formula & symmetry & case & functional & volume [Å³ per atom] & observed \\
\hline
Cu₂NiCa₃ & Cmcm & - & PBE & 23.4 & - \\
TaTi₃C₂N₂ & R-3m & - & PBE & 10.2 & - \\
NbTiC₂ & R-3m & - & PET-OMat-S (machine-learned potential) & 10.8 & - \\
WTaB₂ & P6₃/mmc & - & r2SCAN & 12.3 & - \\
AlBNP & R3m & - & PET-OMAD-S (machine-learned potential) & 11.4 & - \\
β-cristobalite SiO₂ & I-42d & (110) in-plane biaxial strain of -1.5% & PBEsol & 14.7 & unstrained SiO2 (P3221): volume = 12.56 Å³/atom (diffraction) \\
α-NiS & - & external pressure of 5 GPa & PBEsol & 12.4 & NiS (P63/mmc) at ambient pressure: volume = 13.60 Å³/atom (diffraction) \\
CrF₃ & Pnma & - & r2SCAN+U & 11.9 & - \\
BiCaO₂Cl & I4mm & - & r2SCAN & 18.7 & - \\
Pt₃Ta & P2₁/m & - & r2SCAN & 15.6 & volume = 15.35 Å³/atom (diffraction) \\
Re₃S₃I₂Cl & P-1 & - & PBE & 38.2 & - \\
HBrO₃ & Cc & - & r2SCAN+D4 & 12.8 & - \\
MoCr₂O₆ & P4₂/mnm & - & HSE06 & 10.2 & - \\
GaInPdTe₃ & P3m1 & - & PBEsol & 24.7 & - \\
ordered In₀.₅Al₀.₅Sb & P3m1 & - & PBE & 33.0 & - \\
SrCd7P & I4mm & - & r2SCAN & 23.0 & - \\
SbS₃F₅ & C2 & - & r2SCAN+D4 & 19.4 & - \\
NaCl & - & - & PBE & 23.2 & volume = 22.19 Å³/atom (diffraction) \\
Li2BeCl4 & Ama2 & - & PBE & 21.6 & - \\
LuHS₂ & Cmc2₁ & - & rev-vdW-DF2 & 21.6 & - \\
GaTeCl & Pnnm & - & optB86b-vdW & 28.8 & volume = 28.80 Å³/atom (diffraction) \\
KCuZnTe2 & Cm & - & r2SCAN+rVV10 & 26.6 & - \\
PdCs₂I₄ & I4/mmm & - & r2SCAN+rVV10 & 49.0 & - \\
Zn₂CdMgS₄ & P3m1 & uniaxial strain ∥ [0001]: -2% & PBEsol & 21.6 & - \\